DFT results

1. rhombohedral ZnCd3O8 (R-3): DSH (remark: doubtful: the step to a band edge, which was taken from another method's bands, may not hold here) calculated E_g 4.68 eV
2. rhombohedral YScSe2 (R3m): r²SCAN mean atoms-in-molecules (AIM) basin volume for Y 15.6 Å³, mean atoms-in-molecules (AIM) basin volume for Sc 13.1 Å³, mean atoms-in-molecules (AIM) basin volume for Se 30.5 Å³
3. rock-salt YbS: B3LYP C33 126 GPa, C44 35.9 GPa, C66 35.9 GPa
4. orthorhombic Tb4Zn5Ge6 (Cmc2_1): r²SCAN N_5d(E_F) of Tb in states/(eV·Tb atom) 0.38, N_3d(E_F) of Zn in states/(eV·Zn atom) 0.007, N_4s(E_F) of Ge in states/(eV·Ge atom) 0.019, N_4p(E_F) of Ge in states/(eV·Ge atom) 0.20
5. cubic RuAuBe2 (Fm-3m), (100) surface plane: r²SCAN+rVV10 work function 4.76 eV
6. tetragonal Sn3O4 (P4_2/mbc), interstitial H atom (H_{i}): r²SCAN with HSE06 band edges zero-phonon energy for hole capture at a centre of charge -1 1.31 eV, relaxation energy for hole capture in charge state -1 0.61 eV, average vibrational quantum for hole capture by a center of charge -1 41 meV, lower-bound estimate of the Huang–Rhys parameter S for hole trapping in charge state -1 14.9, classical NMP hole-capture barrier (initial charge state -1) 0.20 eV, emission peak energy for radiative hole capture in charge state -1 0.70 eV
7. full-Heusler Ru2TiGe, temperature: 300, mass of: Ge, mass: 28.0: Boltzmann equation in r²SCAN+rVV10, with Ge's mass set to 28 (remark: without scattering by electrons) κ_L along b at room temperature (r2SCAN, phonon BTE, modified mass for one element) 27.30 W/m-K, κ_ph ∥ c (300 K, phonon BTE, DFT-r2SCAN, modified mass for one element) 27.30 W/m-K
8. tellurium dioxide (100) covered by Cu3Au (111): r²SCAN+rVV10 (remark: this method failed a lab check: a work of adhesion's change between two substrates) work of interfacial separation per unit area 0.53 J/m^2, min(W_sep, 2γ_metal) 0.53 J/m^2, equilibrium wetting angle θ_eq 132 degrees
9. hafnium nitride (100) [Fm-3m] deposited on vanadium dihydride (110) [Fm-3m]: r²SCAN+rVV10 interface separation energy 2.56 J/m^2, shortest interatomic distance across the interface 2.01 angstrom, contact potential difference -1.74 eV
10. Mg3V2O8 (R-3m), at 600 K: r²SCAN lattice thermal conductivity 4.7 W/m-K, isotopically pure lattice thermal conductivity 4.7 W/m-K, polycrystalline lattice thermal conductivity (100 nm grain size) 3.9 W/m-K, lattice contribution to the thermal diffusivity 1.4 mm²/s, constant-volume volumetric heat capacity ρc_v 3.42 MJ/(m³ K), heat-capacity-weighted anharmonic linewidth-to-frequency ratio in percent 3.4
11. zincite (ZnO), Zn vacancy neighboring a Cu dopant on a Zn site (VZn–CuZn): r²SCAN complex binding energy (positive = bound) for Cu_{Zn}⁰ + V_{Zn}⁺¹ -> (Cu_{Zn}–V_{Zn})⁺¹ 0.65 eV, complex binding energy (positive = bound) for Cu_{Zn}⁰ + V_{Zn}⁰ -> (Cu_{Zn}–V_{Zn})⁰ 0.60 eV, complex binding energy (positive = bound) for Cu_{Zn}⁰ + V_{Zn}⁻¹ -> (Cu_{Zn}–V_{Zn})⁻¹ 0.57 eV, complex binding energy (positive = bound) for Cu_{Zn}⁰ + V_{Zn}⁻² -> (Cu_{Zn}–V_{Zn})⁻² 0.31 eV
12. monoclinic Sr3Si2As4 (C2/c): r²SCAN+rVV10 cell volume per atom 26.7 A^3/atom [observed: volume 26.78 Å³/atom (diffraction)]